Computed values

We ran r²SCAN on BaMg2PtAu [#107] and found that its volume is 24 Å³/atom.
We ran r²SCAN on Si2AsH4 [R-3] and found that its volume is 34 Å³/atom.
We ran PBEsol on Y2ScGaO6 [R-3] and found that its volume is 12 Å³/atom.
When Y3Cu [#71] is calculated with r²SCAN, the volume is 27 Å³/atom.
When InSeF [#12] is calculated with rev-vdW-DF2, the volume is 22 Å³/atom.
We ran r²SCAN on NaLaTe2O6 [C2/c] and found that its volume is 15 Å³/atom.
We ran PET-MAD-S 1.6+D3(BJ) (machine-learned potential) on Ag2CdSnTeS2Se [Cm] and found that its volume is 27 Å³/atom.
When wurtzite silicon carbide (started as wurtzite) is calculated with PET-OMAD-S (machine-learned potential), the volume is 10 Å³/atom. In experiments on SiC (P63mc), the volume is 10.34 Å³/atom (diffraction).
When SrY [#129] is calculated with r²SCAN, the volume is 43 Å³/atom.
When mercury telluride [#216] (-1% biaxial strain in the (110) plane) is calculated with r2SCAN-L, the volume is 36 Å³/atom. As measured, unstrained HgTe (F-43m) has a volume of 34.01 Å³/atom (diffraction).
When V4GePN2 [#187] is calculated with HISS, the volume is 11 Å³/atom.
When Ca3Ga4Ge4 [#71] is calculated with r²SCAN, the volume is 21 Å³/atom.
When Bi4Te3Se3 [#8] is calculated with r2SCAN+rVV10, the volume is 32 Å³/atom.
When ScPd3Au4 [#71] is calculated with r²SCAN, the volume is 17 Å³/atom.
When CdSc2S4 [Fd-3m] is calculated with PBE0, the volume is 22 Å³/atom.
When Ti3CuZn2 [#123] is calculated with PBEsol, the volume is 14 Å³/atom.